Within r²SCAN+U+rVV10, K2MnBr6 (P2_1/c) is found to have a net magnetization of 0.33 μ_B/atom. Cs2PaTe3O12 (R-3m) was studied in r2SCAN meta-GGA, where its visible light transmittance of a 10 nm film equals 94 %, its spectral extent of optical hyperbolicity equals 0.88 eV and its ⟨ε_2^inter⟩ (800–2500 nm) equals 0.01. SrAgTe2 (I4/mmm) was studied in r²SCAN+rVV10, where its interband contribution to ε_2 at 3 eV equals 7.2 and its interband contribution to ε_2 at 5 eV equals 8.7. Within r2SCAN meta-GGA, ZnGaPS (R3m) (at T = 300 K) is found to have a lattice thermal conductivity κ_L of 31 W/(m K), a lattice contribution to thermal conductivity in the isotopically pure limit of 33 W/(m K), a lattice thermal conductivity κ_L for 100 nm grains of 9.5 W/(m K), a phonon thermal diffusivity D_ph of 17 mm²/s, a volumetric specific heat at constant volume of 1.84 MJ/(m³ K) and a heat-capacity-weighted anharmonic phonon linewidth as a percentage of frequency of 1.2. Within r2SCAN meta-GGA, Ta6MnSn2 (P-62m) is found to have an elastic constant C11 of 282 GPa, an elastic constant C12 of 139 GPa, an elastic constant C13 of 146 GPa, an elastic constant C33 of 224 GPa and an elastic constant C44 of 85.7 GPa. PuSb4O12 (Im-3) was studied in r2SCAN meta-GGA, where its calculated energy gap equals 2.36 eV. the (201) KPb3Te4 surface (Cmmm) was studied in r²SCAN+rVV10, where its surface energy per unit area equals 0.28 J/m2. Within r2SCAN meta-GGA, Sc4AuGaC2 (P-6m2) is found to have a 3d orbital population per Sc atom (occupied states) of 1.7, a 5d orbital population per Au atom (occupied states) of 9.7, an occupied Au 5d band centre relative to E_F of -5.09 eV, a 4s orbital population per Ga atom (occupied states) of 1.4, an occupied Ga 4s band centre relative to E_F of -5.51 eV and a 4p orbital population per Ga atom (occupied states) of 2.3. KAs (P212121) was studied in r²SCAN+rVV10, where its E above hull equals 0.0 meV atom⁻¹, its cohesion energy equals 2.58 eV/atom and its mass per unit volume equals 3.11 g/cm^3. Zr on Sr's site in Sr2ZrO4 (Pbam) was studied in r²SCAN with HSE06 band edges (remark: further charges may be stable), where its ZPL (h⁺ capture at q = +1) equals 4.39 eV, its lattice relaxation energy for hole capture by the +1 charge state equals 1.04 eV, its mean phonon energy E_ph for capture of a hole by the +1 charge state equals 60 meV, its lower bound on the HR factor for hole capture at charge +1 equals 17.3, its crossing-point barrier for nonradiative multiphonon hole capture by the center in charge state +1 equals 2.69 eV and its free-to-bound emission peak (radiative hole capture, initial q = +1) equals 3.35 eV. Within r2SCAN meta-GGA, Ba5NbN4F2 (Amm2) is found to have a number of interstitial electrons per formula unit of 0.26. Within r²SCAN+U, PbFeO(BO3) (Pnma) is found to have a shear modulus of 37.1 GPa, an elastic modulus of 95.0 GPa, a Poisson ratio (ν) of 0.28, a mass per unit volume of 6.31 g/cm^3, a K of 59.6 GPa and a universal elastic anisotropy (A_U) of 5.0. LaAu2O4 (C2/c) was studied in r2SCAN meta-GGA, where its K/G equals 3.50, its v_l equals 4.43 km/s, its transverse acoustic velocity equals 2.02 km/s, its Debye-averaged speed of sound equals 2.27 km/s, its θ_D equals 280 K and its minimum phonon thermal conductivity equals 0.81 W/(m K). LaCo2Al9 (I4_1/amd) was studied in r2SCAN meta-GGA, where its mean atomic volume equals 15.9 Å^3/atom. Within CHGNet 0.3.0 (machine-learned potential), TiMnFePt (Pmmm) is found to have a mean atomic volume of 13.7 Å^3/atom. BaSrPd2Ga2Sn4 (Amm2) was studied in PET-OMat-S (machine-learned potential), where its lowest ω_opt(Γ) (< 0 if imaginary) equals 57.49 cm⁻¹. ZrCd3 (Pm-3m) was studied in r2SCAN meta-GGA, where its zz component of the Zr electric-field-gradient tensor in its principal axis system equals 0.00 ×10²¹ V/m², its zz component of the Cd electric-field-gradient tensor in its principal axis system equals 9.64 ×10²¹ V/m² and its EFG asymmetry (Cd) equals 0.00. AgAl2AsTe2 (I-4m2) was studied in DFT (PBEsol), where its effective mass of electrons equals 0.10 m_0. Within r²SCAN+rVV10, the (10-14) TlTmS2 surface (R-3m) (S-terminated, with TlTm beneath) is found to have a displacement of surface sulfur atoms away from the middle of the slab of -0.08 Å. Experimentally, NaCl (Fm-3m) has a volume of 22.19 Å³/atom (diffraction). rock-salt NaCl (Fm-3m) was studied in PET-MAD-S 1.6 (machine-learned potential), where its mean atomic volume equals 22.0 Å^3/atom. Zr2AsSe2 (R-3m) was studied in r²SCAN+rVV10, where its occupied Se 4p band centre relative to E_F equals -3.20 eV. Sr2Pd4InAs3 (P-4m2) was studied in r2SCAN meta-GGA, where its interband contribution to ε_2 at 3 eV equals 5.1 and its interband contribution to ε_2 at 5 eV equals 6.7. The neutral point defect V_{Cu} in CuZn2GaSe4 (R3m) (32-atom host supercell) was studied in DFT-LDA, where its DOS near E_F (about ±0.4 eV) equals 0.197 states/eV per atom. the (011) K2AgVS4 surface (Fddd) was studied in r2SCAN meta-GGA, where its surface energy per unit area equals 0.17 J/m2. Na2AgCoF7 (C2/c) was studied in r²SCAN+U, where its mean atomic volume equals 13.4 Å^3/atom. ScHf2Zn2 (Cmcm) was studied in r2SCAN meta-GGA, where its formation energy equals -0.22 eV/atom. Within r2SCAN meta-GGA, WMnRu2 (Fm-3m) is found to have a saturation magnetization of 0.97 T and a spin polarization ratio at the Fermi level of -1 %. Within r²SCAN+rVV10 with HSE06 band edges, the point defect Ti_{Li} in Li3TlTiS4 (P-43m) (at the allowed chemical potentials that minimize its formation energy) is found to have a formation energy with the Fermi level at midgap of 1.31 eV. When ThMoB4 (Cmmm) is measured, the volume is 11.35 Å³/atom (diffraction). ThMoB4 (Cmmm) was studied in r2SCAN meta-GGA, where its mean atomic volume equals 11.4 Å^3/atom. antiperovskite Mn4N (Pm-3m) was studied in r2SCAN meta-GGA, where its L* value equals 74, its CIE 1976 a* coordinate equals -3, its b* value equals 5 and its metric chroma C*_ab equals 6. Within HSE06 + SOC, AlAs0.5625Sb0.4375/In0.25Al0.75As on InP(001) is found to have a conduction band offset E_c(In0.25Al0.75As) − E_c(AlAs0.5625Sb0.4375) of -0.066 eV, a valence band offset E_v(AlAs0.5625Sb0.4375) − E_v(In0.25Al0.75As) of 0.267 eV, a calculated bandgap of AlAs0.5625Sb0.4375 of 1.553 eV and a calculated bandgap of In0.25Al0.75As of 1.753 eV. Within HSE06 hybrid DFT, Ba4U3O10 (C2) is found to have a max. abs. magnetic moment per U atom (within atomic spheres) of 1.64 Bohr magnetons.